Simulation summary

formula & space group & system & method & remark & result & measured \\
\hline
CuOsCl6 & C2/m & - & r2SCAN+U+rVV10 & - & mean atomic volume 23 A^3/atom & - \\
strontium titanate & P2$_{1}$/m, No. 11 & uniaxial strain ∥ [001]: +1.5% & DFT-PBEsol & without LO-TO splitting & maximum zone-center phonon frequency (no LO-TO splitting) 834 cm-1 & unstrained SrTiO3 (cubic perovskite, Pm-3m): highest zone-centre phonon = 546 cm⁻¹ (earlier experimental reports) \\